Se5 Th2 [Pbcn, orthorhombic] was studied in GGA-PBE, where its lattice constant a equals 8.017 Å, its lattice constant b equals 10.770 Å and its lattice constant c equals 8.024 Å. In the lab, it shows a = 7.922, b = 10.716, c = 7.938 Å (diffraction, on the paper's own axes).
Within r²SCAN, Mn1 N4 Sr4 [Pnma, orthorhombic] is found to have an elastic constant (C44) of 39.3 GPa, an elastic constant (C55) of 28.9 GPa and an elastic constant (C66) of 31.6 GPa.
Au3 Ga2 Rb1 [Pnma, orthorhombic] was studied in r²SCAN, where its resistivity times mean free path along worst axis equals 58.2 ×10⁻¹⁶ Ω m².
the PrMg(110) (Pm-3m)/RhSi(110) (P213) interface was studied in r²SCAN+rVV10, where its work of separation equals 2.80 J/m², its shortest distance across equals 2.70 Å and its contact potential equals -1.78 eV.
N on O's site in SrCa4O5 [C2/m] (site 2c at 0 0 0.5) was studied in r²SCAN with HSE06 band edges, where its emission width at 300 K (electron capture at charge 0) equals 0.58 eV.
Within MACE-MPA-0 (machine-learned potential), Ag1 C1 N1 S1 [R3m, rhombohedral] ([1-100] axis strained by +1.5%, remaining dimensions unchanged) is found to have an energy relative to the unstrained cell of 0.366 meV/atom and a uniaxial stress, positive in tension of 0.326 GPa.
Ca3 S4 Sr1 [P4/mmm, tetragonal] (+1.5% [110] uniaxial strain) was studied in LDA, where its energy relative to the unstrained cell equals 1.958 meV/atom and its uniaxial stress, positive in tension equals 1.974 GPa.
KLaAg6Sc3SbO12 [P312] (start: r²SCAN) was studied in GW (G0W0 from r²SCAN), where its calculated band gap equals 2.90 eV.
2H-SiC (-0.8% [1-100] uniaxial strain) was studied in GFN1-xTB (tight binding), where its energy relative to the unstrained cell equals 0.802 meV/atom and its uniaxial stress, positive in tension equals -2.836 GPa.
Within r²SCAN+U, Ba1 Cr4 La4 O15 Ti1 [C2/c, monoclinic] is found to have an energy of formation of -3.23 eV/atom.
Ge1 Sc3 Te2 [C2/c, monoclinic] was studied in r²SCAN, where its states at the Fermi level equals 0.40 per eV per atom.
Within r²SCAN, Cu2 Ni1 S4 Sn1 [P1, triclinic] is found to have an elastic constant (C11) of 95.3 GPa, an elastic constant (C12) of 63.6 GPa, an elastic constant (C13) of 64.1 GPa, an elastic constant (C22) of 99.7 GPa, an elastic constant (C23) of 65.4 GPa and an elastic constant (C33) of 103 GPa.
Ag1 Ca4 Ir1 [C2/c, monoclinic] was studied in r²SCAN, where its states at the Fermi level per eV per atom of its element (Ca 3d) equals 0.38, its states at the Fermi level per eV per atom of its element (Ir 5d) equals 0.18 and its states at the Fermi level per eV per atom of its element (Ag 4d) equals 0.022.
Within r²SCAN, Mg1 Sc2 Zr1 [P4mm, tetragonal] is found to have a volume of 23.8 Å³/atom.
Within rigid-ion Morse (force field), Mg6TiO8 [Fm-3m] (-0.75% uniaxial strain along [001]) is found to have a lowest optical phonon at the zone centre (negative if imaginary) of 157.0 cm⁻¹.
The (101) surface of Al3 Cu2 Ru1 [P4/mmm, tetragonal] (14.2 Å thick layer) was studied in HSE12s, where its calculated band gap equals 0.00 eV.
Within r²SCAN with HSE06 band edges, the S vacancy in Be1 Cd1 S2 [I-42d, tetragonal] (in the growth limit that most favours this defect) is found to have a formation energy with Fermi level at valence band top (charge +2) of -1.37 eV, a formation energy with Fermi level at valence band top (charge +1) of 0.22 eV, a formation energy with Fermi level at valence band top (charge 0) of 1.51 eV, a formation energy with Fermi level at valence band top (charge -1) of 5.22 eV and a formation energy with Fermi level at valence band top (charge -2) of 8.83 eV.
Ca2 Mg1 N2 [P21/c, monoclinic] (at 300 kelvin) was studied in r²SCAN, where its lattice thermal conductivity within one 100 nm grain (a) equals 3.7 W/(m K), its lattice thermal conductivity within one 100 nm grain (b) equals 4.5 W/(m K) and its lattice thermal conductivity within one 100 nm grain (c) equals 4.8 W/(m K).
a HfSi2(010) (Cmcm) contact on BaTiO3(100) (P4mm) was studied in r²SCAN+rVV10 with HSE06 band edges (remark: this method failed a lab check: a barrier's change between two metals on one substrate), where its electron barrier equals 0.19 eV and its hole barrier equals 3.09 eV.
Within r²SCAN, Ge2 La5 Zn1 [I4/mcm, tetragonal] is found to have an electrons per atom (filled shells, La 5d) of 2.3, a band centre from the Fermi level (filled shells, La 5d) of -1.35 eV, an electrons per atom (filled shells, La 4f) of 0.1, a band centre from the Fermi level (filled shells, La 4f) of -1.02 eV, an electrons per atom (filled shells, Zn 3d) of 9.9 and a band centre from the Fermi level (filled shells, Zn 3d) of -6.78 eV.
SrCa2Ag [P4mm] was studied in r²SCAN, where its energy of formation equals -0.12 eV/atom.
Within r²SCAN, Co1 Mg1 Zn2 [I4/mmm, tetragonal] is found to have a volume of 13.8 Å³/atom.
Ag4 O5 Sb2 [Pnna, orthorhombic] was studied in r²SCAN, where its volume equals 16.4 Å³/atom.
Within the study of adsorption in HSE06+D4 (starting from r²SCAN+rVV10's structures), the (100) surface of Mg3 Te4 Zn1 [P-43m, cubic] is found to have an adsorption energy of CO by HSE06+D4 of -0.40 eV.
Within GGA-PBEsol, C1 In1 La1 N2 O2 [P3m1, trigonal] is found to have a lowest optical phonon at the zone centre (negative if imaginary) of 83.16 cm⁻¹, a mean electronic relative permittivity of 4.870, a long-wavelength refractive index (mean over directions) of 2.207 and a birefringence (extraordinary less ordinary index) of 0.363.
Within r²SCAN, Ba1 O4 Pt2 [I41/a, tetragonal] (remark: elastically unstable) is found to have an elastic constant (C11) of 90.9 GPa, an elastic constant (C12) of 94.6 GPa, an elastic constant (C13) of 90.2 GPa, an elastic constant (C33) of 254 GPa, an elastic constant (C44) of 48.3 GPa and an elastic constant (C66) of 46.2 GPa.
A Hf substitutional on Al in ScAlO3 perovskite (1 out of 8) was studied in v2-sregTM, where its net spin moment of the cell equals 1.002 μB.
Within r²SCAN, Ti6Ga2C [Fm-3m] is found to have a wavelength (dip in reflectance) of 560 nm and a reflectance (dip in reflectance) of 48 %.
Within r²SCAN, Cu2 Hg1 In2 S5 [Cm, monoclinic] (at 300 kelvin) is found to have a lattice thermal conductivity of 1.5 W/(m K), an isotopically pure lattice thermal conductivity of 1.5 W/(m K), a lattice thermal conductivity in 100 nm grains of 1.1 W/(m K), a lattice thermal diffusivity of 0.87 mm²/s, an isochoric heat capacity of 1.73 MJ/(m³ K) and a heat capacity weighted anharmonic linewidth percent of frequency of 3.5.
Al1 Pd1 Sc1 Te5 [P3m1, trigonal] was studied in r²SCAN+rVV10, where its net moment equals 0.00 μB/atom.
Within r²SCAN+rVV10, Br1 Cl7 Nb3 [Cm, monoclinic] is found to have an other spins edge below the valence band top of 0.97 eV and an other spins edge above the conduction band bottom of 0.35 eV.
Within GGA-PBEsol, Ge1 Si2 [P-3m1, trigonal] (P = 1 GPa) is found to have a lowest optical phonon at the zone centre (negative if imaginary) of 72.80 cm⁻¹, a mean lattice thermal conductivity at 300 K of 66.69 W/(m K), a lattice thermal conductivity across the c axis at 300 K of 72.30 W/(m K), a lattice thermal conductivity along the c axis at 300 K of 55.46 W/(m K) and a mean lattice thermal conductivity at 300 K with a single isotope of each element of 76.04 W/(m K).